When NiS (P63/mmc) is measured, the ordered moment is 1.45 μB (powder, for Ni, 4.2 K, neutron diffraction). According to rVV10, NiAs-type NiS has a local spin moment on Ni of 0.61 Bohr magnetons.

In experiments on NiF2 (P42/mnm), the ordered moment is 2 μB (tetragonal, for Ni, 23 K). According to revPBE+D3, rutile NiF2 (space group P4_2/mnm) (remark: D3 may have made this false) has a local spin moment on Ni of 1.62 Bohr magnetons.

According to BLYP, Ni3S4 (space group Fd-3m) has a local spin moment on Ni of 0.00 Bohr magnetons.